[DFT (r2SCAN)] β-diantimony tetroxide: density = 6.61 g/cm³, energy above competing phases = -85 meV/atom, cohesive energy = 4.24 eV/atom [expt.: SbO2 (cervantite, Pna21): density = 6.64 g/cm³ (synthetic); SbO2 (phase not stated): cohesive energy = 4.1853 eV per atom (0 K)]
[r2SCAN+rVV10] RbK3Pt2C4 (P21/m, #11): density = 4.45 g/cm³, energy above competing phases = 4 meV/atom, cohesive energy = 4.80 eV/atom
[r2SCANh] NaAlTe2 (I4/mcm, #140): volume = 29 Å³ per atom
[PET-OMAD-S (machine-learned potential)] ordered In0.5Al0.5N (P3m1, #156): bulk modulus = 159 GPa
[PBEsol, quasi-harmonic to first order] CaPd2Si2 (I4/mmm, #139): mean linear thermal expansion at 300 K by PBEsol = 12.4 10⁻⁶/K, mean linear thermal expansion from 300 to 1000 K by PBEsol = 13.2 10⁻⁶/K, mean Grüneisen parameter at 300 K by PBEsol = 1.86
[DFT (r2SCAN)] CaNiCl3 (Pm-3m, #221): density of states within about 0.2 eV of the Fermi level = 0.301 states/eV per atom
[DFT (r2SCAN)] purple gold (AuAl2), biaxially strained by +1% in the (001) plane: density of states within about 0.2 eV of the Fermi level = 0.293 states/eV per atom, mean Fermi velocity = 11.09 10⁵ m/s, Drude plasma energy (mean over directions) = 7.717 eV, Drude plasma energy (in the basal plane) = 7.783 eV, Drude plasma energy (along c) = 7.585 eV, resistivity times mean free path, ρλ (mean over directions) = 10.19 10⁻¹⁶ Ω m²
[WC] B1 barium telluride, -1.5% uniaxial strain parallel to [110]: calculated smallest direct gap = 1.747 eV
[a learned potential, harmonic, on a structure that the potential relaxed and DFT didn't] KSbF6 (P312): lowest optical phonon at Γ (negative if imaginary) by a learned potential = 36 cm⁻¹, highest phonon at Γ without the LO shift by a learned potential = 677 cm⁻¹, lowest phonon among the waves that double the cell (negative if imaginary) by a learned potential = -8 cm⁻¹, top of the phonon spectrum by a learned potential = 717 cm⁻¹
[HSE06 with spin-orbit coupling] K2Sn2BiAs (Pca21): overall share of the conduction edge's spins on one axis in HSE06 = 52 %, excess of the least direct gap over the band gap with spin-orbit coupling in HSE06 = 0.05 eV, valley splitting of the valence edge in HSE06 = 0.000 meV
[DFT-PBEsol] wurtzite zinc sulphide: shear modulus (Hill average) = 33.88 GPa, Young's modulus (Hill average) = 88.96 GPa, elastic constant C11 = 126.9 GPa, elastic constant C12 = 60.68 GPa, elastic constant C13 = 46.97 GPa [expt.: shear modulus = 33.3 GPa (single crystal), Young's modulus = 87.3 GPa (single crystal), C11 = 131.2 GPa, C12 = 66.3 GPa, C13 = 50.9 GPa]
[LAK] fluorite-type strontium chloride, +3% (001) biaxial strain, out-of-plane dimension fixed: energy relative to the unstrained cell = 13.60 meV/atom, mean in-plane stress, positive in tension = 2.627 GPa
[DFT-PBEsol] In2AlN3 (P-3m1, #164), -2.4% uniaxial strain parallel to [0001]: calculated smallest direct gap = 1.393 eV
[anisotropic Eliashberg theory in PBEsol] Li3Zn (Fm-3m, #225): superconducting temperature by anisotropic Eliashberg theory = 3.6 K
[rev-vdW-DF2] cubic rhenium trioxide (remark: doubtful): density of states within about 0.2 eV of the Fermi level = 0.229 states/eV per atom
[DFT (r2SCAN)] CaPd2Cd2 (I4/mmm, #139): chroma C* = 9, lightness L* = 84, redness a* = 0.00, yellowness b* = 9, least plasma energy over polarisations = 5.29 eV
[hybrid DFT (HSE06)] Cs2AlH5 (I4mm, #107): calculated band gap = 2.6 eV
[hybrid DFT (HSE06)] La2NiO4 (I4/mmm): calculated least direct gap = 3.10 eV
[DFT (r2SCAN)] CsAcHg4 (P6/mmm): formation energy = -0.4 eV per atom
[r2SCAN+U] MnGa2O4 (Imma): largest atomic moment = 4.17 μB, magnetisation = 0.00 T, lead of parallel spins over the best other order = -40 meV per magnetic atom [expt.: MnGa2O4 (cubic, Fd-3m): ordered moment = 3.6 μB (for Mn, 4.2 K)]
[DFT-PBE] B2P (R32, #155): density = 2.67 g/cm³, energy above competing phases = 345 meV/atom, cohesive energy = 5.35 eV/atom, states at Fermi level = 0.00 per eV per atom
[DFT (r2SCAN)] Y2Cu2In (P4/mbm, #127): shear modulus = 33 GPa, Young's modulus = 86 GPa
[AM05] ScAuGe (P63mc, #186), biaxially strained by -1.5% in the (0001) plane: energy relative to the unstrained cell = 7.340 meV/atom, mean in-plane stress, positive in tension = -4.356 GPa
[r2SCAN+rVV10] Rb2La2Ti3O10 (I4/mmm): net magnetic moment = 0.0 μB per atom
[r2SCAN+rVV10] Zn5Sb2Br4 (P31m, #157): formation energy = -0.5 eV per atom
[DFT (r2SCAN)] Rh2CoAl (Fm-3m, #225): density = 9.32 g/cm³, cohesive energy = 5.34 eV/atom
[rigid-ion Morse (force field)] TiO2(B) (C2/m) (remark: doubtful: it relaxed to a cell whose proportions differ from the given one's by over 8%): volume = 12 Å³ per atom [expt.: TiO2 (P42/mnm): volume = 10.39 Å³/atom (300 K, diffraction)]
[r2SCAN+U+rVV10] Cs2CrBr4 (Cmce, #64): formation energy = -1.6 eV per atom
[r2SCAN+U] manganese(II) arsenate (R-3m, #166): density = 4.80 g/cm³
[r2SCAN+rVV10] Co2Fe3Cl14 (P1, #1) (remark: the magnetic order is undecided): net magnetic moment = 0.0 μB per atom
[DFT-PBEsol] hcp Y (P63/mmc), +0.5% biaxial strain in the (0001) plane: strain normal to the (0001) plane = -0.293 %
[DFT (r2SCAN)] Li3Ag4F5 (P-3m1, #164): density = 6.64 g/cm³, energy above competing phases = 13 meV/atom, cohesive energy = 3.71 eV/atom, states at Fermi level = 0.05 per eV per atom